crystal; space group; system; method; remark; result; experimental value
TiTaMo₂; P4mm; -; MACE-MPA-0 (machine-learned potential); -; volume per atom 16.6 Å^3/atom; -
BaCaPb; Pnma; -; r2SCAN+rVV10; -; "ρ_calc 5.57 g/cm^3; energy above the convex hull of competing phases -53 meV/atom; cohesive energy 3.30 eV/atom"; -
Pb2ZrS4; I4/mmm; -; r2SCAN; -; optical dielectric constant 10.67; -
Cs3MoF6; P21/c; -; PBE; -; magnetization M 0.00 μB per atom; -
double perovskite Sr2FeIrO6; C2/m; -; r2SCAN; -; "ρ_calc 7.09 g/cm^3; energy above the convex hull of competing phases -17 meV/atom; cohesive energy 5.33 eV/atom; density of states at the Fermi level 0.20 per eV per atom"; -
cubic boron arsenide; -; under biaxial strain of -1.5% in the (001) plane; PBEsol; -; "ρ_calc 5.340 g/cm^3; average nearest-neighbor distance 2.054 Å; d_min(B–first shell) 2.054 Å; longest B bond length in the first coordination shell 2.054 Å; (001) out-of-plane strain 0.788 %"; unstrained BAs (F-43m): density = 5.22 g/cm³
Co₂(PO₄)F; I4₁/amd; element: Co; PBEsol+U+V; -; "average linear-response Hubbard U 7.81 eV; mean extended Hubbard parameter V for metal–ligand pairs (linear response) 1.07 eV; d character of the VBM (PBEsol+U+V) 11 %"; -
Li₂IrZn; F-43m; -; r2SCAN; -; "ρ_calc 8.62 g/cm^3; cohesive energy 3.15 eV/atom; density of states at the Fermi level 0.28 per eV per atom"; -
Ge₅Sn; I-4m2; -; PBEsol; -; "ρ_calc 5.399 g/cm^3; average nearest-neighbor distance 2.502 Å; lattice parameter a 4.114 Å; lattice parameter c 17.51 Å; mean distance d_avg of the 4 nearest atoms from the Sn site 2.606 Å"; -
VSbO4; I41md; -; r2SCAN; -; E_form -2.08 eV/atom; -
HfTi₃C₄; Cmmm; -; r2SCAN; -; magnetization M 0.00 μB per atom; -
B11 ZrAg; P4/nmm; -; WC; -; calculated energy gap 0.00 eV; -
In₃TeSeS; Cm; two-dimensional structure, 2 monolayers; PBE+D3(BJ); -; cleavage energy Ecl 0.29 J/m2; -
magnesium boron nitride; P6₃/mmc; -; r2SCAN; -; calculated energy gap 1.83 eV; -
Li₂CoN; P6/mmm; -; r2SCAN; -; "maximum atomic magnetic moment μ_max 1.44 μ_B; magnetization 0.00 T; magnitude of the spin polarisation of the Fermi-level density of states 0.0 %; energy change from FM to the most stable non-FM ordering -394 meV per magnetic atom"; -
lead(II) oxide; Ibam; -; r2SCAN+rVV10; -; magnetization M 0.00 μB per atom; -
zinc blende cadmium telluride; -; -; PBE; doubtful; "⟨ε∞⟩ 9.680; direction-averaged n(0) 3.111"; electronic permittivity = 7.3 (single crystal, 293 K, polished on cloth, infrared reflectivity), refractive index = 2.75 (below the absorption edge)
NaCl-type yttrium monosulfide; -; -; PBEsol; -; "DOS near EF (about ±0.2 eV) 0.438 states/eV per atom; mean Fermi speed 9.014 10⁵ m/s; Drude ħω_p (rms average over x, y and z) 6.965 eV; product of resistivity and electron mean free path, averaged over directions 9.732 10⁻¹⁶ Ω m²"; -
InGaS₂; P6₃mc; two-dimensional structure, 2 monolayers; PBE+D3(BJ); -; cleavage energy Ecl 0.30 J/m2; -
Cs₃LiPb₄; Cmcm; -; r2SCAN; -; volume per atom 49.9 Å^3/atom; -
WNbC; R3m; -; PBEsol; -; lowest optical phonon frequency at Γ (imaginary shown as negative) 161.0 cm⁻¹; -
Rh; Fm-3m; -; r2SCAN+rVV10; -; "DOS near EF (about ±0.2 eV) 1.230 states/eV per atom; mean Fermi speed 6.395 10⁵ m/s; Voigt–Reuss–Hill shear modulus 170.4 GPa; E_Hill 428.2 GPa; elastic modulus C11 463.7 GPa; elastic modulus C12 207.7 GPa"; shear modulus = 153 GPa, Young's modulus = 373 GPa (mechanical resonance at room temperature), C11 = 412.6 GPa (single crystal, 300 K), C12 = 194 GPa (fcc, 300 K)
Cs₂NiPdF₆; I4/mmm; -; r2SCAN+U; -; "maximum atomic magnetic moment μ_max 1.70 μ_B; magnetization 0.00 T; energy change from FM to the most stable non-FM ordering -6 meV per magnetic atom"; -
BiPd2Te3; P3m1; -; r2SCAN+rVV10; -; "ρ_calc 8.95 g/cm^3; energy above the convex hull of competing phases 27 meV/atom; cohesive energy 3.49 eV/atom; density of states at the Fermi level 0.38 per eV per atom"; -